Values from experiment

As measured, La3InNiS7 (P63, 24 atoms per cell, 173 K, X-ray diffraction) is found to have a unit cell volume of 560.2 Å³. Zr6Ni16Si7 (Mg6Cu16Si7 type, Fm-3m, Z = 4) was studied experimentally, and its unit cell volume equals 1491 Å³. PbO (P4/nmm, 4 atoms per cell, diffraction) was studied experimentally, and its unit cell volume equals 78.56 Å³. As measured, Bi2Au5F21 (P41212, Z = 4, diffraction) is found to have a unit cell volume of 1732 Å³. HoP (Fm-3m, 8 atoms per cell, powder) was studied experimentally, and its unit cell volume equals 177.5 Å³. As measured, NdIr2Ge2 (CaBe2Ge2 type, P4/nmm, 10 atoms per cell) is found to have a unit cell volume of 178.8 Å³. Cs2AgBiCl6 (Fm-3m, 40 atoms per cell, 293 K, diffraction) was studied experimentally, and its unit cell volume equals 1257 Å³. As measured, Th2N2Se (P-3m1, Z = 1, X-ray diffraction) is found to have a unit cell volume of 100.6 Å³. Be3Al2Si6O18 (beryl, P6/mcc, Z = 2) was studied experimentally, and its unit cell volume equals 674.9 Å³. Cr3Si (A15, Pm-3n, 8 atoms per cell, X-ray diffraction) was studied experimentally, and its unit cell volume equals 95.07 Å³. BaZrO3 (cubic perovskite, Pm-3m, 5 atoms per cell) was studied experimentally, and its unit cell volume equals 73.67 Å³. As measured, AlSiP3 (Pnma, Z = 4, diffraction) is found to have a unit cell volume of 352.3 Å³. As measured, C6H21N4I3 (R3c, hexagonal axes, 204 atoms per cell, 100 K, diffraction) is found to have a unit cell volume of 2262 Å³. As measured, Ca3Be6B5O16F (P63/m, 62 atoms per cell, 153 K, diffraction) is found to have a unit cell volume of 539.7 Å³. As measured, CoAs (Pnma, 8 atoms per cell, powder X-ray diffraction) is found to have a unit cell volume of 108.1 Å³. As measured, PuBi (NaCl type, Fm-3m, 8 atoms per cell, X-ray diffraction) is found to have a unit cell volume of 256 Å³.